compound & method & unit cell volume [Å³] \\
\hline
Na4BeAlSi4ClO12 (I-4, 46 atoms per cell, 338 K, diffraction) & experiment & 659 \\
Rb2NaCrCl6 (cubic, Fm-3m, Z = 4) & experiment & 1030 \\